When PbLi$_{2}$GeTeS$_{2}$Se (#8) is calculated with DFT-r2SCAN, the max. Γ phonon freq. (computed cell) is 384.0 cm^-1.

When Ag6Te2Se6BrCl (R3m) is calculated with PET-OMAD-S (machine-learned potential), the max. Γ phonon freq. (computed cell) is 224.3 cm^-1 and the mixing enthalpy with respect to R3m Ag$_{3}$TeSe$_{3}$Br and R3m Ag$_{3}$TeSe$_{3}$Cl is -0.245 meV per atom.

When W$_{5}$MoNb$_{4}$Ta$_{2}$ (#139) is calculated with PET-OMAD-S (machine-learned potential), the max. Γ phonon freq. (computed cell) is 236.7 cm^-1 and the mixing enthalpy with respect to P4/mmm TaNb$_{2}$Mo$_{3}$ and P4/mmm TaNb$_{2}$W$_{3}$ is 0.412 meV per atom.

We ran PET-OMAD-S+D3(BJ) (machine-learned potential) on Ga4Te5Se (Cm) and found that its max. Γ phonon freq. (computed cell) is 248.6 cm^-1.

We ran rVV10 on BeS (#166) and found that its max. Γ phonon freq. (computed cell) is 656.8 cm^-1.

We ran DFT-PBEsol on ordered MgTe$_{0.25}$Se$_{0.75}$ (#221) and found that its max. Γ phonon freq. (computed cell) is 276.4 cm^-1 and its mixing enthalpy with respect to Fm$\bar{3}$m MgSe and Fm$\bar{3}$m MgTe is 43.42 meV per atom.

When Ga$_{2}$In$_{2}$MgBa (#164) is calculated with MACE-MPA-0 (machine-learned potential), the max. Γ phonon freq. (computed cell) is 160.5 cm^-1 and the mixing enthalpy with respect to P6/mmm BaMgGa$_{4}$ and P6/mmm BaMgIn$_{4}$ is 13.32 meV per atom.

When BeSe (P42/mnm) is calculated with DFT-HSE06, the max. Γ phonon freq. (computed cell) is 576.2 cm^-1.

We ran DFT-r2SCAN on Tl$_{2}$S (#164) and found that its max. Γ phonon freq. (computed cell) is 213.9 cm^-1.

When B4 MgSe is calculated with DFT-r2SCAN, the max. Γ phonon freq. (computed cell) is 295.8 cm^-1.

We ran PET-MAD-S 1.6 (machine-learned potential) on AuCd$_{2}$Pd (#69) and found that its max. Γ phonon freq. (computed cell) is 169.1 cm^-1.

We ran rVV10 on SnCdS$_{2}$ (#26) (cell parameters taken from PbSnS$_{2}$) and found that its max. Γ phonon freq. (computed cell) is 254.2 cm^-1.

We ran MACE-MPA-0 (machine-learned potential) on CdBa$_{2}$As$_{2}$ (#36) and found that its max. Γ phonon freq. (computed cell) is 150.2 cm^-1.

We ran DFT-r2SCAN on Hf2TiRu3Al6 (Imm2) and found that its max. Γ phonon freq. (computed cell) is 385.9 cm^-1 and its mixing enthalpy with respect to F$\bar{4}$3m TiRuAl$_{2}$ and F$\bar{4}$3m HfRuAl$_{2}$ is -1.061 meV per atom.

When ordered TlCu$_{3}$Se$_{1.5}$S$_{0.5}$ (#8) is calculated with PET-OMat-S (machine-learned potential), the max. Γ phonon freq. (computed cell) is 280.9 cm^-1.

When Rb$_{3}$ClBr$_{2}$ (#71) is calculated with MACE-MPA-0 (machine-learned potential), the max. Γ phonon freq. (computed cell) is 112.1 cm^-1.

When SnHfO$_{4}$ (#88) is calculated with DFT-PBEsol, the max. Γ phonon freq. (computed cell) is 714.2 cm^-1.

When RbK2Ag3Sb2 (R-3m) is calculated with DFT-r2SCAN, the max. Γ phonon freq. (computed cell) is 200.0 cm^-1 and the mixing enthalpy with respect to R$\bar{3}$m K$_{3}$Ag$_{3}$Sb$_{2}$ and R$\bar{3}$m Rb$_{3}$Ag$_{3}$Sb$_{2}$ is -12.79 meV per atom.

We ran DFT (LDA) on ordered Hg$_{0.25}$Zn$_{0.75}$Se$_{0.25}$Te$_{0.5}$S$_{0.25}$ (#6) and found that its max. Γ phonon freq. (computed cell) is 304.7 cm^-1.

We ran DFT-PBEsol on ordered AgBr$_{0.5}$Cl$_{0.5}$ (#65) and found that its max. Γ phonon freq. (computed cell) is 205.6 cm^-1 and its mixing enthalpy with respect to P42/mnm AgCl and P42/mnm AgBr is 0.149 meV per atom.

We ran rev-vdW-DF2 on WTe$_{2}$ (#187) and found that its max. Γ phonon freq. (computed cell) is 237.7 cm^-1.

When NaMnSb (P4/nmm) (-1% uniaxial strain along [100]) is calculated with DFT-r2SCAN, the max. Γ phonon freq. (computed cell) is 208.1 cm^-1, the largest atomic spin magnetic moment is 4.393 μ_B, the energy relative to the unstrained structure is 0.472 meV per atom and the uniaxial stress (tension positive) is -0.573 GPa. In experiments on unstrained NaMnSb (P4/nmm), the ordered moment is 4.08 μB (for Mn, at 24 K, by neutron diffraction).

We ran DFT-PBEsol on MgBaSbH (#156) and found that its max. Γ phonon freq. (computed cell) is 947.3 cm^-1.

We ran r2SCAN+D3(BJ) on Al$_{4}$In$_{2}$Se$_{5}$S (#8) and found that its max. Γ phonon freq. (computed cell) is 449.8 cm^-1 and its mixing enthalpy with respect to C2/m InAl$_{2}$S$_{3}$ and C2/m InAl$_{2}$Se$_{3}$ is -3.372 meV per atom.

When FeO (#36) (cell parameters taken from MnO) is calculated with SevenNet-l3i5 (machine-learned potential) (remark: doubtful: it relaxed to a cell whose proportions differ from the given one's by over 8%), the max. Γ phonon freq. (computed cell) is 431.5 cm^-1.

We ran BEEF-vdW on c-BN and found that its max. Γ phonon freq. (computed cell) is 1144 cm^-1.